Calculated properties

With r2SCAN+rVV10, we obtain for RbCe$_2$Se$_6$ [Immm] a mean net atomic charge of Rb from Bader analysis of 0.82 e, a mean net atomic charge of Ce from Bader analysis of 1.83 e and a mean net atomic charge of Se from Bader analysis of -0.75 e.
With HSE06 + spin-orbit coupling, we obtain for free holes in KMgBi [P4/nmm] a thermopower at room temperature for a doping level of 1e+18 cm⁻³ of 441 uV/K, a thermopower at room temperature for a doping level of 1e+19 cm⁻³ of 243 uV/K, a thermopower at room temperature for a doping level of 1e+20 cm⁻³ of 65 uV/K and a thermopower at room temperature for a doping level of 1e+21 cm⁻³ of 31 uV/K.
Calculations on GeO$_2$ [I$\bar{4}$m2] (at 600 K) with DFT (r2SCAN) yield an ω at 50% κ$_{ph}$ accumulation of 62 1/cm.
With DFT (r2SCAN), we obtain for VCrB$_3$ [Cmcm] a V 3d electron count per atom (filled states) of 3.9, an occupied V 3d band center relative to the Fermi level of -2.66 eV, a Cr 3d electron count per atom (filled states) of 5.0, an occupied Cr 3d band center relative to the Fermi level of -2.93 eV, a B 2p electron count per atom (filled states) of 2.6 and an occupied B 2p band center relative to the Fermi level of -5.59 eV.
With PBE0, we obtain for C on N's site next to a vacancy of O in Si2N2O [Cmc21] a binding energy of the complex for C$_\text{N}^{×}$ + V$_\text{O}^{••}$ -> (C$_\text{N}$–V$_\text{O}$)$^{••}$ (positive if bound) of 0.05 eV, a binding energy of the complex for C$_\text{N}^{×}$ + V$_\text{O}^{•}$ -> (C$_\text{N}$–V$_\text{O}$)$^{•}$ (positive if bound) of 1.15 eV, a binding energy of the complex for C$_\text{N}^{×}$ + V$_\text{O}^{×}$ -> (C$_\text{N}$–V$_\text{O}$)$^{×}$ (positive if bound) of 0.24 eV, a binding energy of the complex for C$_\text{N}$′ + V$_\text{O}^{×}$ -> (C$_\text{N}$–V$_\text{O}$)′ (positive if bound) of 0.24 eV and a binding energy of the complex for C$_\text{N}$′ + V$_\text{O}$′ -> (C$_\text{N}$–V$_\text{O}$)′′ (positive if bound) of -0.43 eV.
With DFT (r2SCAN), we obtain for NaBaRhH$_6$ [F$\bar{4}$3m] an electron DOS effective mass of 1.4 m0, an effective density of states at the conduction band edge at room temperature of 4.1e+19 cm⁻³, an energy separation to the next conduction band of 2.40 eV and a ΔE(VB1–VB2) of 0.00 eV.
With DFT (r2SCAN), we obtain for CaNi$_2$Pt [R$\bar{3}$m] a V$_{zz}$(Ni) of -1.58 ×10²¹ V/m², an absolute value of eQV_zz/h at the nickel nucleus of 6.20 MHz and a highest nuclear quadrupole resonance frequency of nickel of 3.12 MHz.
Calculations on SiGe (100) covered by LuSi with r2SCAN with HSE06 band edges yield a Schottky barrier height for electrons of 0.439 eV and a Schottky barrier height for holes of 0.595 eV.
With r2SCAN+rVV10, we obtain for a CdZnTe$_2$ (001) [zincblende (100)]/RuAs$_2$ (101) stack a work of separation per unit area of 1.13 J/m2, a minimum interfacial distance of 2.37 Å and an interface dipole Δ of -0.45 eV.
With DFT (r2SCAN), we obtain for LiPd$_2$Tl(100) surface [I4/mmm] a surface energy γ of 0.96 J/m2.
Calculations on 9R polytype of BaIrO$_3$ [R$\bar{3}$m] with DFT (r2SCAN) yield a mean net atomic charge of Ba from Bader analysis of 1.64 e, a mean net atomic charge of Ir from Bader analysis of 1.66 e and a mean net atomic charge of O from Bader analysis of -1.10 e.
With DFT (r2SCAN), we obtain for InP (110) covered by Nb an interface energy of -0.336 J/m2.
Calculations on free holes in GaAl$_4$Sb$_5$ [Imm2] with r2SCAN + spin-orbit coupling (remark: The undoped crystal's own electrons and holes change the coefficient by 10 μV/K or more up to 10¹⁸ per cm³ at 900 K, and the second set's often at heavier doping and lower temperature too. Those values hang on the gap, and on giving electrons and holes the same relaxation time. r2SCAN usually makes a gap too narrow. HSE06 gives these bands a gap of 1.38 eV) yield a maximum power factor per unit relaxation time (PF/τ) at room temperature of 5.2 ×10¹⁰ W/(m K² s), a maximum power factor per unit relaxation time (PF/τ) at 600 K of 16 ×10¹⁰ W/(m K² s) and a maximum power factor per unit relaxation time (PF/τ) at 900 K of 32 ×10¹⁰ W/(m K² s).
Calculations on Ta2Pd6Pt [C2/m] with DFT (r2SCAN) yield a V$_{zz}$(Ta) of -2.94 ×10²¹ V/m² and an absolute value of eQV_zz/h at the tantalum nucleus of 225 MHz.
Calculations on Mo$_2$CoPt [Pmmm] with DFT (r2SCAN) yield an E$_{form}$ of -0.11 eV per atom.
With r2SCAN+rVV10 with HSE06 band edges, we obtain for a ZnGa$_2$Te$_4$ (100)/cubic CdS (100) heterostructure a VBO (film relative to the substrate) of 1.34 eV and a CBO (film relative to the substrate) of 0.771 eV.
Measurements on SnS2 (P63mc) find a band gap of 2.22 eV (4-layer polytype, optical absorption). Calculations on 4H-SnS2 [P63mc] with DFT (LDA) yield a calculated largest spacing between adjacent energy levels near the Fermi level of 1.056 eV and a calculated energy separation between the highest filled and lowest empty states of 1.056 eV.
Calculations on Lu3RuO7 [Amm2] (at 600 K) with DFT (r2SCAN) yield a phononic part of the thermal conductivity of 1.9 W/m-K, a κ$_{lat}$ without phonon-isotope scattering of 1.9 W/m-K, a lattice thermal conductivity at a crystallite size of 100 nm of 1.7 W/m-K, a lattice thermal diffusivity of 0.61 mm²/s, an isochoric heat capacity Cv of 3.16 MJ/(m³ K) and a heat-capacity-weighted anharmonic linewidth (% of frequency) of 7.2.
Calculations on Na2AgCdBr6 [P1] with r2SCAN+rVV10 yield a conduction-band effective mass at 13° from [11$\bar{1}$] of 3.9 m0 and a conduction-band effective mass at 11° from [1$\bar{1}$1] of 9.2 m0.
In the lab, GdScO3 (Pnma) shows a density of 6.638 g/cm³ (perovskite, from unit-cell volume). Calculations on GdScO3 [Pnma] with BEEF-vdW yield a ρ of 6.44 g/cm³.
Calculations on NaBeCrSe$_3$ [Cmcm] with r2SCAN shifted to the HSE06 gap yield a n$_∞$ of 2.72, an electronic dielectric constant of 7.38, a n at 589 nm of 2.95, a long-wavelength birefringence of 0.400, a refractive-index anisotropy at 589 nm of 0.410 and an E$_{onset}$ (direct absorption, α = 1/μm) of 1.74 eV.
With DFT (r2SCAN), we obtain for Hf$_4$Ni$_{15}$Ga [P4/mmm] an E$_{form}$ of -0.44 eV per atom.
Calculations on free holes in CuBSeS [Cc] with r2SCAN + spin-orbit coupling yield a thermopower at 600 K for a doping level of 1e+18 cm⁻³ of 574 uV/K, a thermopower at 600 K for a doping level of 1e+19 cm⁻³ of 378 uV/K, a thermopower at 600 K for a doping level of 1e+20 cm⁻³ of 204 uV/K and a thermopower at 600 K for a doping level of 1e+21 cm⁻³ of 102 uV/K.
With r2SCAN+rVV10 with HSE06 band edges, we obtain for Sn on Mg's site in Mg2SnSiAs4 [I-4] (site 2a at 0 0 0) a zero-phonon line for hole capture in charge state +1 of 1.20 eV, a lattice reorganization energy λ (h⁺ capture, initial q = +1) of 0.20 eV, an average phonon energy ⟨ħω⟩ for hole trapping at a defect of charge +1 of 24 meV, a lower bound on the electron–phonon coupling strength (Huang–Rhys S) for hole capture at defect charge +1 of 8.2, a crossing-point barrier for nonradiative multiphonon hole capture by the center in charge state +1 of 1.27 eV and a free-to-bound emission peak (radiative hole capture, initial q = +1) of 1.01 eV.
With DFT (r2SCAN), we obtain for an AlGaAs$_2$ channel with an a-Si$_{0.7}$Hf$_{0.3}$O$_{1.71}$N$_{0.19}$ dielectric (remark: a learned potential made the glass; this method failed its lab check) a mass density of the insulator of 3.913 g/cm³ and an insulator's high-frequency relative permittivity ε$_∞$ of 2.648.
Calculations on electrons in HP-KB3O5 [C2/c] with r2SCAN + spin-orbit coupling yield a thermopower at room temperature for a doping level of 1e+18 cm⁻³ of -437 uV/K, a thermopower at room temperature for a doping level of 1e+19 cm⁻³ of -243 uV/K and a thermopower at room temperature for a doping level of 1e+20 cm⁻³ of -86 uV/K.
With r2SCAN + spin-orbit coupling, we obtain for AuAsSe [Pca2$_1$] (remark: The undoped crystal's own electrons and holes change the coefficient by 10 μV/K or more up to 10¹⁹ per cm³ at 600 K and up to 10¹⁹ at 900 K, and the second set's often at heavier doping and lower temperature too. Those values, of which some even have their sign reversed, hang on the gap, and on giving electrons and holes the same relaxation time. r2SCAN usually makes a gap too narrow. HSE06 gives these bands a gap of 0.71 eV) an intrinsic electrical conductivity in the c direction divided by the relaxation time at room temperature of 0.00070 ×10¹⁸ per Ω m s, an intrinsic electrical conductivity in the c direction divided by the relaxation time at 600 K of 0.14 ×10¹⁸ per Ω m s and an intrinsic electrical conductivity in the c direction divided by the relaxation time at 900 K of 0.94 ×10¹⁸ per Ω m s.
Calculations on SnGe3 [P3m1] (-3% uniaxial strain along [11-20]) with r2SCAN+D3(BJ) yield a density of states within about 0.2 eV of the Fermi energy of 0.058 states/eV per atom.
With MACE-MPA-0 (machine-learned potential), we obtain for V4WRu [P4/mmm] a minimum optical phonon frequency ω$_{min}$ at the Γ point (imaginary modes negative) of 95.09 1/cm.
Calculations on CuAs$_2$O$_6$ [C2/m] with r2SCAN+U yield a mean atomic volume of 9.9 A^3/atom.
With r2SCAN+U, we obtain for delafossite CuCoO$_2$ [R$\bar{3}$m] a ρ of 6.51 g/cm³.
With DFT (r2SCAN), we obtain for CsNp(SO$_4$)$_2$ [P2$_1$/c] an incompressibility of 32 GPa.